DFT results

We ran PBEsol on RbCs2As (rubidium cesium arsenide) [Fm-3m] (remark: without LO-TO splitting) and found that its highest phonon wavenumber at q = 0 (without LO–TO splitting) is 84 cm⁻¹.

When LaHgSi [P63/mmc] is calculated with PET-OMat-S (machine-learned potential) (remark: without LO-TO splitting), the highest phonon wavenumber at q = 0 (without LO–TO splitting) is 287 cm⁻¹.

When Ba2ZrTiO6 (barium zirconium titanium oxide) [P4/mmm] is calculated with PBEsol (remark: without LO-TO splitting), the highest phonon wavenumber at q = 0 (without LO–TO splitting) is 703 cm⁻¹.

When Ga5SbAs4 [I-4m2] is calculated with GFN1-xTB (tight binding) (remark: without LO-TO splitting), the highest phonon wavenumber at q = 0 (without LO–TO splitting) is 240 cm⁻¹.

When ScGeTe3 [P-31m] is calculated with LDA (remark: without LO-TO splitting), the highest phonon wavenumber at q = 0 (without LO–TO splitting) is 293 cm⁻¹.

In the lab, GaSb (F-43m) shows a highest zone-centre phonon of 226 cm⁻¹ (by Raman scattering, on a bulk sample). We ran PBEsol, harmonic, on the crystal relaxed again in that on GaSb-I (remark: without LO-TO splitting) and found that its highest phonon wavenumber at q = 0 (without LO–TO splitting) is 220 cm⁻¹.

In the lab, AgInTe2 (I-42d) at ambient pressure shows a highest zone-centre phonon of 168 cm⁻¹ (far-infrared reflectivity). When AgInTe2 [I-42d] (at 1.5 GPa) is calculated with HISS (remark: without LO-TO splitting), the highest phonon wavenumber at q = 0 (without LO–TO splitting) is 181 cm⁻¹.

When Ca3AsIBr2 [P4/mmm] is calculated with PBEsol (remark: without LO-TO splitting), the highest phonon wavenumber at q = 0 (without LO–TO splitting) is 211 cm⁻¹.